Measured properties

## CuH10C4N2O4 (C2/m, 84 atoms per cell, 293 K, diffraction)
Measured results
cell volume V: 728.2 Å³

## Tm5Ir4Si10 (Sc5Co4Si10 type, P4/mbm, 38 atoms per cell)
Measured results
cell volume V: 657.1 Å³

## Ca3CoIrO6 (R-3c, hexagonal axes, 66 atoms per cell, powder, 295 K, Powder X-ray diffraction)
Measured results
cell volume V: 790.1 Å³

## TaSi2 (hexagonal, P6222, 9 atoms per cell)
Measured results
cell volume V: 130.2 Å³

## FeIn2S4 (spinel, Fd-3m, 56 atoms per cell, 298 K)
Measured results
cell volume V: 1194 Å³

## SiO2 (P3121, Z = 3, diffraction)
Measured results
cell volume V: 113 Å³

## Er2Au5F21 (P-1, 56 atoms per cell, diffraction)
Measured results
cell volume V: 840.7 Å³

## U3Cu3Sn4 (cubic Y3Au3Sb4-type, I-43d, 40 atoms per cell, single crystal, 300 K, single-crystal X-ray diffraction)
Measured results
cell volume V: 856.2 Å³

## H18PdC6N2Cl4 (P-1, 62 atoms per cell, 298 K, diffraction)
Measured results
cell volume V: 650.1 Å³

## CePdMg (P-62m, Z = 3, X-ray diffraction)
Measured results
cell volume V: 209.2 Å³

## CdAu2F12 (C2/c, 60 atoms per cell, diffraction)
Measured results
cell volume V: 871.1 Å³

## Cs2Al(NO3)5 (P3121, 69 atoms per cell, single crystal, X-ray diffraction)
Measured results
cell volume V: 1081 Å³

## CuInSe2 (I-42d, 16 atoms per cell, experimental value quoted from Hahn et al.)
Measured results
cell volume V: 384.5 Å³

## LaSi3Ir (I4mm, 10 atoms per cell, diffraction)
Measured results
cell volume V: 180.4 Å³

## RhS2 (pyrite, Pa-3, 12 atoms per cell)
Measured results
cell volume V: 173.2 Å³

## Na2MnGaF7 (trigonal weberite type, P3121, Z = 6, 298 K)
Measured results
cell volume V: 858.2 Å³